Simulation summary

crystal & symmetry & theory & result & lab value \\
\hline
C2H8N4O3 & P2_1/c & PET-OMat-S+D3(BJ) (machine-learned potential) & V/N 8.5 Å³/atom & volume 8.65 Å³/atom (293 K, diffraction) \\
KBrCl6 & C2/m & r2SCAN+rVV10 & energy separation between the two highest valence bands 0.01 eV & - \\
cubic perovskite SRO & - & r2SCAN & average spin moment m_s per Ru site including the moments it induces 2.04 Bohr magnetons & - \\
AlFe8Nb3 & R3m & r2SCAN & calculated band gap 0.00 eV & - \\